First-principles data

Nb5W4Al in P4/mmm | r²SCAN | Drude plasma frequency: 4.39 eV | root mean square (RMS) electron velocity on the Fermi surface: 5.41 ×10⁵ m/s | bulk resistivity × electron mean free path: 15.0 ×10⁻¹⁶ Ω m² | lowest Drude plasma frequency: 3.08 eV | max. plasma freq.: 4.92 eV | ρλ product along the best axis: 12.4 ×10⁻¹⁶ Ω m²
CdMgTe2 in P3m1, trigonal | r2SCAN+rVV10 | mean atomic volume: 30.9 Å³/atom
C6H10N2O4 in Ibam, at 4.5 GPa | CHGNet 0.3.0+D3(BJ) (machine-learned potential) | mean atomic volume: 6.7 Å³/atom; vs observed: C6H10N2O4 (Ibam) at ambient pressure: volume = 8.17 Å³/atom (293 K, diffraction)
U2AgNa3Te6 in C2/m, monoclinic | HSE | computed energy band gap: 1.44 eV
Ta3B0.5Ga1.5 in P4/mbm, tetragonal, random solid solution | r²SCAN | average Ta–B nearest-neighbor distance: 2.55 Å | average Ta–Ga nearest-neighbor distance: 2.67 Å | ⟨d_NN(B–B)⟩: 2.07 Å | average B–Ga nearest-neighbor distance: 2.32 Å | ⟨d_NN(Ga–Ga)⟩: 2.40 Å
a-Zr16.67Si16.67O66.67 (at.%), Ge dopant on a Si site (Ge_Si), site-averaged | HSE (remark: this method failed its lab check; a learned potential made the glass) | U_eff = E(q+1) + E(q−1) − 2E(q) at q = -1: -1.70 eV
Sr5(PO4)3F in P63/m, neutral Sr vacancy, site 4f at 1/3 2/3 -0.0, Sr-rich | r²SCAN | ΔE_f without atomic relaxation: 11.82 eV | change in net magnetic moment: 2 Bohr magnetons
CsCO2N5 in C2/c | r²SCAN | C46: 4.1 GPa
Ga2Ag2Te3S in C2, monoclinic | GW (G₀W₀@r2SCAN) | computed energy band gap: 1.50 eV
AlInZr4N2 in P-6m2, hexagonal | r²SCAN (remark: metallic, and in good metals electrons carry most of the heat) | Pugh's ratio B/G: 1.55 | longitudinal elastic wave velocity (v_l): 6.46 km s⁻¹ | shear wave velocity: 3.80 km s⁻¹ | average elastic wave velocity v_m: 4.21 km s⁻¹ | T_Debye: 488 K | minimum lattice thermal conductivity: 1.2 W m⁻¹ K⁻¹
Cu2Ni12Si7 in P-6, hexagonal | r²SCAN | C_abs/V of a small sphere in water (400–700 nm): 19 μm²/μm³ | C_abs/V of a small sphere in water (700–1350 nm): 6.0 μm²/μm³
Al2SeS in Cm | rev-vdW-DF2 | harmonic average of the effective mass of holes over crystal directions: 0.470 mₑ | Hill shear modulus: 14.62 GPa | Young's modulus (Voigt–Reuss–Hill average): 36.28 GPa | VRH Poisson's ratio: 0.240
Tc3Np2Ge4 in P21/c, monoclinic | r²SCAN | mean atoms-in-molecules (AIM) basin volume for Np: 20.1 Å^3 | mean atoms-in-molecules (AIM) basin volume for Tc: 17.4 Å^3 | mean atoms-in-molecules (AIM) basin volume for Ge: 17.2 Å^3
WCrN2 in Cm, monoclinic | PBEsol+DMFT | largest local d moment surviving at long times in the paramagnet: 2.395 Bohr magnetons | largest instantaneous d-shell magnetic moment: 2.822 Bohr magnetons
Au2La3N in Cmcm, orthorhombic | r²SCAN | 2p orbital population per N atom (occupied states): 3.8 | occupied N 2p band center relative to the Fermi level: -3.06 eV
AlAuPr in Pnma, orthorhombic | r²SCAN | absorptive part of the interband relative permittivity at 3 eV: 9.6 | absorptive part of the interband relative permittivity at 5 eV: 7.7
Y3As2O in P4/nmm, tetragonal | r²SCAN | mean atomic volume: 21.7 Å³/atom
BeMgSe2 in I-42d, tetragonal | r²SCAN | maximum longitudinal piezoelectric coefficient e_33*: 0.09 C m⁻² | longitudinal piezoelectric d constant maximised over direction: 1.2 pC/N | largest shear component of the piezoelectric strain tensor: 4.7 pC/N | absolute hydrostatic piezoelectric constant d_h: 0.0 pC/N | maximum g_33 over all directions: 18.5 mV m/N | largest squared thickness coupling factor: 0.1 %
Co4GdB in P6/mmm, hexagonal | r²SCAN | rigidity modulus: 73.7 GPa | modulus of elasticity in tension: 192 GPa | Poisson ratio (ν): 0.30 | ρ_calc: 8.99 g/cm3 | bulk modulus (K): 159 GPa | universal elastic anisotropy index: 0.10
Mg2Pb2SSe3 in P4mm, tetragonal | r²SCAN | mean atomic volume: 24.8 Å³/atom
Cd2SrSb2 in P-3m1, trigonal | HSE06+SOC | intrinsic σ/τ along the a axis at 300 K: 0.00072 ×10¹⁸ per Ω m s | intrinsic σ/τ along the a axis at 600 K: 0.10 ×10¹⁸ per Ω m s | intrinsic σ/τ along the a axis at 900 K: 0.70 ×10¹⁸ per Ω m s | intrinsic σ/τ along c at 300 K: 0.00014 ×10¹⁸ per Ω m s | intrinsic σ/τ along c at 600 K: 0.025 ×10¹⁸ per Ω m s | intrinsic σ/τ along c at 900 K: 0.20 ×10¹⁸ per Ω m s
alluaudite-like NaCo3H2As3O12 | r2SCAN+U | Pugh's ratio B/G: 2.52 | longitudinal elastic wave velocity (v_l): 6.07 km s⁻¹ | shear wave velocity: 3.09 km s⁻¹ | average elastic wave velocity v_m: 3.46 km s⁻¹ | T_Debye: 463 K | minimum lattice thermal conductivity: 1.4 W m⁻¹ K⁻¹
ZnSrB2O5 in C2, monoclinic | r²SCAN (remark: without LO-TO splitting) | highest Γ-point phonon frequency: 1364 cm^-1
GeSn4C in Cm, at 4.5 GPa | HSE | wavenumber of the lowest-lying optical phonon at the Brillouin zone centre (negative if imaginary): 23.63 cm^-1